DFT results

Compound, Space group, Case, Method, Remark, Result, measured
La2ScRh4P3, P-4m2, -, r2SCAN meta-GGA, -, average Bader charge of La 1.53 e; average Bader charge of Sc 1.50 e; average Bader charge of Rh -0.61 e; average Bader charge of P -0.70 e, -
In3Te, P4/mmm, -, r2SCAN+rVV10, -, bulk resistivity times mean free path along the axis where the product is largest 39.0 ×10⁻¹⁶ Ω m², -
K2Ag4S3, C2/m, "Cd on Ag's site, site 4i at 0.09 0 0.01", HSE06 hybrid DFT, -, trap level E_t − E_v (+/0) 0.86 eV; trap depth E_c − E_t (+/0) 0.02 eV, -
La4Te3SeS3, C2, on the lattice of Y4Te3SeS3, r2SCAN meta-GGA, -, lowest optical-branch frequency at the BZ center (negative for an imaginary mode) -44.81 cm-1; one-third of the trace of the high-frequency dielectric tensor 7.759; mean long-wavelength refractive index 2.786, -
Al3O3N, R-3m, -, r2SCAN meta-GGA, -, electron Fröhlich coupling constant 1.41; polaron binding energy E_pol (electron) 149 meV; polaronic electron mass 0.51 m_e; Fröhlich polaron coupling constant for holes 3.19; hole polaron binding energy 344 meV; h⁺ polaron eff. mass 3.9 m_e, -
MnNi3Ga2, P-3m1, -0.75% biaxial strain in the (0001) plane, SevenNet-0 (machine-learned potential), -, average volume per atom 12 Å^3/atom, -
Mn2TiSnO6, R3, -, r2SCAN+U, -, per-atom electron population of the occupied Mn(3d) states 5.2; centre of gravity of the occupied Mn 3d states with respect to the top of the valence band -2.25 eV; per-atom electron population of the occupied Ti(3d) states 1.9; centre of gravity of the occupied Ti 3d states with respect to the top of the valence band -4.30 eV; per-atom electron population of the occupied Sn(5s) states 0.6; centre of gravity of the occupied Sn 5s states with respect to the top of the valence band -7.68 eV, -
Y2MgPtO6, P21/c, -, r2SCAN meta-GGA, -, energy offset between the first and second valence bands 0.00 eV, -
TaW2SnS8, -, "Se substituting for S (next to 3 W) in a sheet, 1 in 32", r2SCAN meta-GGA, -, lattice parameter along the a axis 3.314 Å; lattice parameter b 11.70 Å; geometric thickness (center to center of the outermost atoms) 3.305 Å; average nearest-neighbor distance at the 3-coordinate dopant site 2.538 Å; change in the in-plane area per atom 0.190 %, -
ordered Ba0.5Sr2.5Zn2, P4/mmm, -, r2SCAN meta-GGA, -, saturation magnetization 0.010 T; spin polarization at the Fermi level 7 %, -
BiAsTeSe2, R3m, -, r2SCAN+rVV10, -, E above hull 10 meV/atom; cohesive energy (E_coh) 2.94 eV atom⁻¹; volumetric mass density 6.81 g/cm³; formation energy with SOC -0.182 eV atom⁻¹, -
NiSb3(PO4)6, R3, -, r2SCAN+U, -, E above hull 13 meV/atom; volumetric mass density 3.76 g/cm³; formation energy with SOC -2.064 eV atom⁻¹, -
Hf2Pd9Sn, P4/mmm, "Au substituting for Pd (site 1 of 4), 1 in 18", HISS, -, density of states N(E) averaged over approximately E_F ± 0.4 eV 0.190 states/eV per atom, -
TiBr4, Pa-3, -, vdW-DF3-opt2, -, average volume per atom 34 Å^3/atom, volume = 35.67 Å³/atom (diffraction)
FeZn3, P63/mmc, -, r2SCAN+SOC, -, magnetocrystalline anisotropy constant 0.24 MJ/m³; magnetocrystalline anisotropy energy 0.079 meV per magnetic atom; μ₀H_a 2.5 T; dimensionless magnetic hardness (κ) 2.30; theoretical limit of the magnetic energy product (BH)_max 11 kJ/m³; spin magnetization 0.24 T, -
Zn16Si6BPO40, Cm, no spin, r2SCAN meta-GGA, -, volumetric mass density 3.69 g/cm³; cohesive energy (E_coh) 4.54 eV atom⁻¹, -
Ir2PtB2, I4/mmm, 193Ir Mössbauer spectrum, r2SCAN meta-GGA, -, isomer shift (IS) at the Ir site relative to Ir metal 0.07 mm/s, -
pyrite PtN2, -, conduction electrons, r2SCAN+SOC, -, Seebeck coefficient α for a doping density of 1e+18/cm³ at 900 K -861 μV/K; Seebeck coefficient α for a doping density of 1e+19/cm³ at 900 K -664 μV/K; Seebeck coefficient α for a doping density of 1e+20/cm³ at 900 K -466 μV/K; Seebeck coefficient α for a doping density of 1e+21/cm³ at 900 K -274 μV/K, -
Sr(OH)Br, C2/m, -, r2SCAN meta-GGA, -, conduction-band effective mass along b 0.37 m_e; electron effective mass m* along a direction tilted 36° from the reciprocal axis a* 0.39 m_e; electron mass 36° off the c-axis 0.40 m_e, -
BaYCuTe3, Cmcm, -, DD-RSH-CAM with spin-orbit coupling, -, calculated electronic band gap 1.2 eV, -
hcp Rh, P63/mmc, -, r2SCAN meta-GGA, -, volumetric mass density 12.42 g/cm³; E_compound − E_competing phases 46 meV/atom; cohesive energy (E_coh) 5.39 eV atom⁻¹; total DOS at the Fermi energy 1.57 per eV per atom, "Rh (Fm-3m): cohesive energy = 133 kcal/mol (300 K, heat of atomization); Rh (cubic, Fm-3m): density = 12.4 g/cm³"
Cs2TlBiF6, Fm-3m, conduction electrons, r2SCAN+SOC, -, Seebeck coefficient α for a doping density of 1e+18/cm³ at 600 K -484 μV/K; Seebeck coefficient α for a doping density of 1e+19/cm³ at 600 K -289 μV/K; Seebeck coefficient α for a doping density of 1e+20/cm³ at 600 K -120 μV/K, -
KUSe4, C2/m, -, r2SCAN+rVV10, -, bulk elastic modulus 24 GPa, -
hexagonal CdS(11-20)/rhombohedral RbLuO2(10-14), -, -, r2SCAN+rVV10 with HSE06 band edges, -, barrier height for holes going from CdS to RbLuO2 -0.544 eV; barrier height for electrons going from RbLuO2 to CdS -3.52 eV, -
WH, P63/mmc, -1.5% biaxial strain in the (0001) plane, HSE06 hybrid DFT, -, lowest optical-branch frequency at the BZ center (negative for an imaginary mode) 150.8 cm-1, -
TlAu3S2, P-3m1, -, DFT (PBEsol), -, ΔE_f -0.1 eV atom⁻¹, -
Sr3Te2S, P-3m1, -, r2SCAN+rVV10, -, stiffness matrix element C11 73.2 GPa; stiffness matrix element C12 21.8 GPa; stiffness matrix element C13 28.7 GPa; stiffness matrix element C33 66.6 GPa; stiffness matrix element C44 35.2 GPa; stiffness matrix element C14 10.1 GPa, -
BaIrO3, P63/mmc, -, r2SCAN meta-GGA, -, per-atom electron population of the occupied Ba(5p) states 5.9; Ba 5p-band center vs. E_F (occupied states) -12.45 eV; per-atom electron population of the occupied Ir(5d) states 6.7; Ir 5d-band center vs. E_F (occupied states) -4.00 eV; per-atom electron population of the occupied O(2p) states 4.9; O 2p-band center vs. E_F (occupied states) -4.13 eV, -
ordered Sr0.5Ca0.5HCl, P4mm, -, r2SCAN meta-GGA, -, E above hull 13 meV/atom; cohesive energy (E_coh) 3.63 eV atom⁻¹; volumetric mass density 3.07 g/cm³, -
Ti3Cr2Si3, P63/mcm, -, r2SCAN meta-GGA, -, ΔE_f -0.6 eV atom⁻¹, -
ordered Sc0.25Ga0.5Al0.25N, Pmm2, -, DFT (PBEsol), without LO-TO splitting, highest Γ-point phonon frequency 716 cm-1, -
C10H11CdNO8, P-1, -, r2SCAN+rVV10 shifted to the HSE06 gap, -, zero-frequency electronic refractive index 1.75; high-frequency dielectric constant ε_∞ 3.05; index of refraction at 589 nm 1.79; Δn (long-wavelength limit) 0.265; birefringence value (Δn) at λ = 589 nm 0.301; ν_d 22, -